| Formula | Symmetry | System | Functional | Remark | Result | experiment |
|---|---|---|---|---|---|---|
| L12 NiPt₃ | - | - | PBEsol+DMFT at 600 K with a fixed double counting | - | magnetic-ion PDOS normalized to the total DOS at the poorer DMFT gap edge (0 when the gap is absent or determined by a wide band) 0.00 % | - |
| Fm3̄m hafnium oxide (110)/R3̄m SrZrN₂(101̄4) interface | - | - | r²SCAN+rVV10 | - | separation work 2.03 J/m²; minimum interfacial distance 2.15 Å; interfacial dipole shift 1.41 eV | - |
| tetragonal AuGa₂In₂ | P4/mbm | - | r²SCAN | - | electric field gradient (EFG) V_zz at indium nuclei 6.92 ×10²¹ V/m²; η_Q(In) 0.31; size of the In NMR quadrupolar coupling C_Q 129 MHz; highest In NQR frequency 21.3 MHz; electric field gradient (EFG) V_zz at gallium nuclei 7.33 ×10²¹ V/m²; η_Q(Ga) 0.23 | - |
| hexagonal InMg₂SbTe₂ | P6₃mc | - | r²SCAN+rVV10 | - | average volume per atom 34.0 Å³ per atom | - |
| orthorhombic Br₅Na₂Pd | Cmcm | - | r²SCAN+rVV10 | - | mean atoms-in-molecules (AIM) charge on Na 0.87 e; mean atoms-in-molecules (AIM) charge on Pd 0.63 e; mean atoms-in-molecules (AIM) charge on Br -0.47 e | - |
| BaGaAlTe4 | P4/nbm | Te vacancy | r²SCAN+rVV10 with HSE06 band edges | further charges may be stable | ZPL (e⁻ capture at q = +1) 0.87 eV; relaxation energy for electron capture in charge state +1 0.59 eV; mean phonon energy of the q → q − 1 electron-capture transition with q = +1 16 meV; lower bound to the Huang-Rhys S factor for electron capture at a centre in charge state +1 36.3; classical ΔE_b for nonradiative electron capture at charge +1 0.03 eV | - |
| Sr2IrPt3Al4 | P-4m2 | - | r²SCAN | - | bulk modulus B_0 111 GPa | - |
| amorphous In88Ga6Si6 oxide | - | - | r²SCAN+rVV10 | a learned potential made the glass | constant-volume specific heat (harmonic approximation, 500 K) 0.433 J g⁻¹ K⁻¹; constant-volume specific heat (harmonic approximation, 600 K) 0.446 J g⁻¹ K⁻¹ | - |
| cubic RhSbV | F4̄3m | - | r²SCAN | - | Sb 5p orbital occupancy per atom 3.6; E_F-referenced center of mass of the occupied Sb 5p partial DOS -3.99 eV | - |
| Si₀.₆₃Al₀.₃₂Ti₀.₀₅O₁.₆₀₂N₀.₁₅₈ glass | - | - | a learned potential | - | mass density 2.461 g/cc; number density (ρ_N) 72.319 atoms/nm³; average cation CN 4.089 | - |
| cubic N₄Sc₂W | Fd3̄m | - | r²SCAN | - | average volume per atom 12.2 Å³ per atom | - |
| rhombohedral BaBiO3 | R-3 | - | r²SCAN | has imaginary modes; without LO-TO splitting | highest-frequency Γ mode without LO–TO splitting 517 cm-1 | BaBiO3 (monoclinic distorted perovskite, C2/m): highest zone-centre phonon 570 cm⁻¹ (Raman scattering) |
| tetragonal InPu₂Si | P4/mmm | - | r²SCAN | not the ground state | DOS near E_F (about ±0.4 eV) 1.396 states/eV per atom; largest single-site spin moment (m_max) 5.286 Bohr magnetons | - |
| ScZrTa2C4 | I4/mmm | - | r²SCAN | - | ρλ along the worst axis 15.7 ×10⁻¹⁶ Ω m² | - |
| cubic Fe₃NTa₃ | Fd3̄m | - | r²SCAN+SOC | - | Ta orbital magnetic moment (spin quantization axis along a) 0.019 Bohr magnetons | - |
| monoclinic CrGdOSe₂ | C2/m | - | r²SCAN | - | log-log slope of magnetic moment versus volume 0.15; inverse volume compressibility 100 GPa | - |
| Gd2Ir3Al9 | Cmcm | - | r²SCAN | - | elastic tensor component C44 95.7 GPa; elastic tensor component C55 95.3 GPa; elastic tensor component C66 82.9 GPa | - |
| hexagonal B₈La₉Na₃O₂₇ | P6̄2m | - | r²SCAN | - | root-mean-square displacement of Na along one axis at 298 K 0.127 Å; root-mean-square displacement of La along one axis at 298 K 0.070 Å; root-mean-square displacement of B along one axis at 298 K 0.076 Å; root-mean-square displacement of O along one axis at 298 K 0.093 Å | - |
| monoclinic CuF₆Pd₂ | P2₁/c | - | r²SCAN | - | ρ 5.49 g/cc; energy relative to the most stable decomposition products 10 meV/atom; crystal binding energy relative to isolated atoms 3.47 eV atom⁻¹ | - |
| D019 V3Sn | P63/mmc | - | RPA@r²SCAN | - | E_f -0.11 eV atom⁻¹ | V3Sn (cubic, Pm-3n): formation enthalpy -66.9 kJ/mol (298 K) |
| orthorhombic Au₂Mo | Immm | constrained to the MoPd₂ lattice | r²SCAN | - | DOS near E_F (about ±0.2 eV) 1.004 states/eV per atom; ⟨v_F⟩ 3.430 10⁵ m/s | - |
| YbSi3 | I4/mmm | - | r²SCAN | - | elastic tensor component C11 166 GPa; elastic tensor component C12 32.9 GPa; elastic tensor component C13 37.2 GPa; elastic tensor component C33 139 GPa; elastic tensor component C44 67.5 GPa; elastic tensor component C66 55.2 GPa | - |
| amorphous Si56Mg44 oxide | - | - | r²SCAN+rVV10 | a learned potential made the glass | constant-volume specific heat (harmonic approximation, 100 K) 0.278 J g⁻¹ K⁻¹; constant-volume specific heat (harmonic approximation, 150 K) 0.452 J g⁻¹ K⁻¹; constant-volume specific heat (harmonic approximation, 200 K) 0.594 J g⁻¹ K⁻¹; constant-volume specific heat (harmonic approximation, 250 K) 0.707 J g⁻¹ K⁻¹; constant-volume specific heat (harmonic approximation, 300 K) 0.798 J g⁻¹ K⁻¹; constant-volume specific heat (harmonic approximation, 400 K) 0.930 J g⁻¹ K⁻¹ | - |
| monoclinic CdCu₂GeSSe₃ | Cm | point defect Fe_{Cu}, at the defect's most favorable μ limit | r²SCAN with HSE06 band edges | - | defect formation energy ΔH_D,q (q = +1, E_F = E_V) -0.02 eV; defect formation energy ΔH_D,q (q = 0, E_F = E_V) 0.90 eV; defect formation energy ΔH_D,q (q = -1, E_F = E_V) 2.66 eV | - |
| triclinic Ca₂Mo₃O₈ | P1̄ | - | r²SCAN+U | - | electric field gradient (EFG) V_zz at calcium nuclei -1.82 ×10²¹ V/m²; η_Q(Ca) 0.39; size of the Ca NMR quadrupolar coupling C_Q 1.80 MHz; highest Ca NQR frequency 0.379 MHz | - |
| orthorhombic B₂CrV | Amm2 | - | r²SCAN | - | average Bader volume per V atom 8.4 Å3; average Bader volume per Cr atom 9.2 Å3; average Bader volume per B atom 8.4 Å3 | - |
| cubic AgLa₁₂Ni₆ | Im3̄ | - | r²SCAN | - | plasma energy ħω_p 2.11 eV; rms electron group velocity at E_F 2.22 ×10⁵ m/s; ρ_0λ product 26.9 ×10⁻¹⁶ Ω m² | - |
| wurtzite CdSe | P63mc | interstitial Cd | DD-RSH-CAM | further charges may be stable | zero-phonon line for hole capture in charge state +1 1.83 eV; relaxation energy for hole capture in charge state +1 0.50 eV; average phonon energy ⟨ħω⟩ for hole trapping at a defect of charge +1 17 meV; lower-bound Huang-Rhys factor for capture of a hole by the defect with charge +1 29.4; classical energy barrier for hole capture by multiphonon emission at charge +1 0.87 eV; emission maximum assuming radiative hole capture by a center of charge +1 1.33 eV | - |
| orthorhombic BaCuS₃V | Cmcm | - | r²SCAN | - | mean atoms-in-molecules (AIM) charge on Ba 1.47 e; mean atoms-in-molecules (AIM) charge on Cu 0.50 e; mean atoms-in-molecules (AIM) charge on V 1.52 e; mean atoms-in-molecules (AIM) charge on S -1.16 e | - |
| NbPd3 on GaAs(110) | - | - | r²SCAN | - | areal energy density of the interface 0.63 J/m² | - |
| tetragonal Mo₂Ta₃W | P4/mmm | - | SCAN | - | E_f -0.17 eV atom⁻¹ | - |
| Ba3Cd2Sb4 | C2/m | - | r²SCAN+SOC | The undoped crystal's own electrons and holes change the coefficient by 10 μV/K or more up to 10²⁰ per cm³ at 300 K, up to 10²⁰ at 600 K and up to 10²¹ at 900 K, and the second set's often at heavier doping and lower temperature too. Those values, of which some even have their sign reversed, hang on the overlap, and on giving electrons and holes the same relaxation time. r2SCAN can close a real gap. HSE06 gives these bands no gap | undoped electrical conductivity over relaxation time along the third principal axis at 300 K 1.8 ×10¹⁸ per Ω m s; undoped electrical conductivity over relaxation time along the third principal axis at 600 K 2.1 ×10¹⁸ per Ω m s; undoped electrical conductivity over relaxation time along the third principal axis at 900 K 2.3 ×10¹⁸ per Ω m s | - |